MACE-MPA-0 (machine-learned potential) run on Y4NS3 (#65) finished: shear modulus (VRH average) = 62.23 GPa, Hill-averaged Young's modulus = 154.2 GPa, Poisson's ratio (Voigt–Reuss–Hill average) = 0.239, aggregate compressional wave velocity VP = 6.074 km s⁻¹, polycrystalline transverse sound velocity = 3.557 km s⁻¹, ΘD (elastic) = 435.1 K
SevenNet-l3i5 (machine-learned potential) run on Ni2Cu5 (C2/c) finished: shear modulus (VRH average) = 52.02 GPa, Hill-averaged Young's modulus = 141.1 GPa, Poisson's ratio (Voigt–Reuss–Hill average) = 0.356, aggregate compressional wave velocity VP = 5.079 km s⁻¹, polycrystalline transverse sound velocity = 2.402 km s⁻¹, ΘD (elastic) = 357.1 K
MACE-MPA-0 (machine-learned potential) run on HgTlInSnI4 (#8) finished: shear modulus (VRH average) = 4.40 GPa, Hill-averaged Young's modulus = 10.67 GPa, highest Γ-point phonon frequency of the simulation cell = 99.44 cm⁻¹, E_mix (ref. HgTl2SnI4 and HgIn2SnI4, both C2/m) = 0.397 meV atom⁻¹, Poisson's ratio (Voigt–Reuss–Hill average) = 0.212, aggregate compressional wave velocity VP = 1.459 km s⁻¹
PET-OMat-S (machine-learned potential) run on MnZn4 (#229) (remark: not the ground state) finished: shear modulus (VRH average) = 21.09 GPa, Hill-averaged Young's modulus = 55.83 GPa, highest Γ-point phonon frequency of the simulation cell = 287.4 cm⁻¹, Poisson's ratio (Voigt–Reuss–Hill average) = 0.324, aggregate compressional wave velocity VP = 3.836 km s⁻¹, polycrystalline transverse sound velocity = 1.960 km s⁻¹
r²SCAN run on wurtzite CdTe (#186) finished: shear modulus (VRH average) = 13.62 GPa, Hill-averaged Young's modulus = 36.73 GPa, single-crystal elastic constant C11 = 59.63 GPa, single-crystal elastic constant C12 = 33.32 GPa, single-crystal elastic constant C13 = 27.07 GPa, single-crystal elastic constant C33 = 69.98 GPa [measured: CdTe (F-43m): shear modulus 14.2 GPa, Young's modulus 38.4 GPa]
SevenNet-0 (machine-learned potential) run on Y2AsBi (#123) finished: shear modulus (VRH average) = 24.96 GPa, Hill-averaged Young's modulus = 66.53 GPa, single-crystal elastic constant C11 = 99.62 GPa, single-crystal elastic constant C12 = 71.88 GPa, single-crystal elastic constant C13 = 28.20 GPa, single-crystal elastic constant C33 = 141.0 GPa
PET-OMat-S (machine-learned potential) run on CsK3BeBi2 (#160) finished: shear modulus (VRH average) = 4.33 GPa, Hill-averaged Young's modulus = 11.37 GPa, highest Γ-point phonon frequency of the simulation cell = 625.3 cm⁻¹, E_mix (ref. Cs4BeBi2 and K4BeBi2, both R-3m) = 11.6 meV atom⁻¹, Poisson's ratio (Voigt–Reuss–Hill average) = 0.314, aggregate compressional wave velocity VP = 2.140 km s⁻¹
SevenNet-l3i5 (machine-learned potential) run on Li2ZnGeS4 (I-42m) finished: shear modulus (VRH average) = 18.81 GPa, Hill-averaged Young's modulus = 49.42 GPa, single-crystal elastic constant C11 = 61.99 GPa, single-crystal elastic constant C12 = 42.13 GPa, single-crystal elastic constant C13 = 32.83 GPa, single-crystal elastic constant C33 = 59.35 GPa
PET-OMat-S (machine-learned potential) run on RbNa2P (#59) finished: shear modulus (VRH average) = 8.47 GPa, Hill-averaged Young's modulus = 21.32 GPa, Poisson's ratio (Voigt–Reuss–Hill average) = 0.258, aggregate compressional wave velocity VP = 3.447 km s⁻¹, polycrystalline transverse sound velocity = 1.968 km s⁻¹, ΘD (elastic) = 207.7 K
LDA run on SrCaAuAs (#216) finished: shear modulus (VRH average) = 31.34 GPa, Hill-averaged Young's modulus = 79.82 GPa, single-crystal elastic constant C11 = 119.2 GPa, single-crystal elastic constant C12 = 28.39 GPa, single-crystal elastic constant C44 = 24.37 GPa
PET-OMAD-S (machine-learned potential) run on Ta4Pt4SiGe3 (#6) finished: shear modulus (VRH average) = 42.20 GPa, Hill-averaged Young's modulus = 118.0 GPa, highest Γ-point phonon frequency of the simulation cell = 424.6 cm⁻¹, Poisson's ratio (Voigt–Reuss–Hill average) = 0.398, aggregate compressional wave velocity VP = 3.990 km s⁻¹, polycrystalline transverse sound velocity = 1.646 km s⁻¹
r²SCAN run on SrBiPO6 (P312) finished: shear modulus (VRH average) = 50.28 GPa, Hill-averaged Young's modulus = 130.8 GPa, single-crystal elastic constant C11 = 245.3 GPa, single-crystal elastic constant C12 = 126.2 GPa, single-crystal elastic constant C13 = 53.26 GPa
EAM (force field) run on WAg2Cu (P4/mmm) finished: shear modulus (VRH average) = 38.60 GPa, Hill-averaged Young's modulus = 106.5 GPa, single-crystal elastic constant C11 = 241.3 GPa, single-crystal elastic constant C12 = 83.09 GPa, single-crystal elastic constant C13 = 120.6 GPa, single-crystal elastic constant C33 = 188.4 GPa
MACE-MPA-0 (machine-learned potential) run on Ca4Pt3 (R-3m) finished: shear modulus (VRH average) = 26.80 GPa, Hill-averaged Young's modulus = 69.46 GPa, single-crystal elastic constant C11 = 91.24 GPa, single-crystal elastic constant C12 = 41.30 GPa, single-crystal elastic constant C13 = 38.88 GPa, single-crystal elastic constant C33 = 89.58 GPa
PET-OMat-S+D3(BJ) (machine-learned potential) run on CdCu2GeTeSe3 (Cm) finished: shear modulus (VRH average) = 19.90 GPa, Hill-averaged Young's modulus = 53.72 GPa, Poisson's ratio (Voigt–Reuss–Hill average) = 0.350, aggregate compressional wave velocity VP = 3.846 km s⁻¹, polycrystalline transverse sound velocity = 1.848 km s⁻¹, ΘD (elastic) = 214.1 K
MACE-MPA-0 (machine-learned potential) run on BaNi3Ag2 (#191) finished: shear modulus (VRH average) = 32.37 GPa, Hill-averaged Young's modulus = 85.03 GPa, single-crystal elastic constant C11 = 108.0 GPa, single-crystal elastic constant C12 = 55.52 GPa, single-crystal elastic constant C13 = 52.46 GPa, single-crystal elastic constant C33 = 154.6 GPa
MACE-MPA-0 (machine-learned potential) run on LaAlHfO5 (#15) finished: shear modulus (VRH average) = 43.49 GPa, Hill-averaged Young's modulus = 117.4 GPa, Poisson's ratio (Voigt–Reuss–Hill average) = 0.350, aggregate compressional wave velocity VP = 5.356 km s⁻¹, polycrystalline transverse sound velocity = 2.576 km s⁻¹, ΘD (elastic) = 362.6 K
PET-OMat-S (machine-learned potential) run on MnScAlS2Se2 (#1) finished: shear modulus (VRH average) = 10.07 GPa, Hill-averaged Young's modulus = 27.16 GPa, highest Γ-point phonon frequency of the simulation cell = 402.7 cm⁻¹, Poisson's ratio (Voigt–Reuss–Hill average) = 0.348, aggregate compressional wave velocity VP = 3.690 km s⁻¹, polycrystalline transverse sound velocity = 1.780 km s⁻¹
GGA-PBEsol run on AuCd2AlTe4 (#121), in the AgCd2AlTe4 lattice finished: shear modulus (VRH average) = 16.59 GPa, Hill-averaged Young's modulus = 44.47 GPa, single-crystal elastic constant C11 = 61.08 GPa, single-crystal elastic constant C12 = 39.07 GPa, single-crystal elastic constant C13 = 39.74 GPa
MACE-MPA-0 (machine-learned potential) run on ZrFeSi (#129) (remark: doubtful: it relaxed to a cell whose proportions differ from the given one's by over 8%) finished: shear modulus (VRH average) = 90.15 GPa, Hill-averaged Young's modulus = 230.3 GPa, single-crystal elastic constant C11 = 272.9 GPa, single-crystal elastic constant C12 = 131.5 GPa, single-crystal elastic constant C13 = 126.1 GPa, single-crystal elastic constant C33 = 240.7 GPa
GGA-PBEsol run on YScCu2O4 (#164) finished: shear modulus (VRH average) = 38.25 GPa, Hill-averaged Young's modulus = 104.9 GPa, single-crystal elastic constant C11 = 193.8 GPa, single-crystal elastic constant C12 = 72.85 GPa, single-crystal elastic constant C13 = 102.8 GPa
r²SCAN run on Ti3Al (P63/mmc) finished: shear modulus (VRH average) = 63.15 GPa, Hill-averaged Young's modulus = 161.5 GPa, single-crystal elastic constant C11 = 197.4 GPa, single-crystal elastic constant C12 = 94.09 GPa, single-crystal elastic constant C13 = 66.65 GPa, single-crystal elastic constant C33 = 245.2 GPa [measured: shear modulus 59 GPa, Young's modulus 145 GPa (polycrystal, 298 K, stoichiometric binary), C11 176.2 GPa, C12 89 GPa (single crystal, rectangular parallelepiped resonance), C13 62.6 GPa (single crystal, rectangular parallelepiped resonance), C33 218.7 GPa]
PET-OMAD-S (machine-learned potential) run on Sc4CuRu3 (#229) finished: shear modulus (VRH average) = 53.07 GPa, Hill-averaged Young's modulus = 139.9 GPa, highest Γ-point phonon frequency of the simulation cell = 272.9 cm⁻¹, E_mix (ref. ScRu and ScCu, both Pm-3m) = -54.56 meV atom⁻¹, Poisson's ratio (Voigt–Reuss–Hill average) = 0.318, aggregate compressional wave velocity VP = 5.295 km s⁻¹
GGA-PBEsol run on NaCaCdBi (#216) finished: shear modulus (VRH average) = 20.61 GPa, Hill-averaged Young's modulus = 50.87 GPa, single-crystal elastic constant C11 = 56.87 GPa, single-crystal elastic constant C12 = 19.37 GPa, single-crystal elastic constant C44 = 21.96 GPa, Poisson's ratio (Voigt–Reuss–Hill average) = 0.234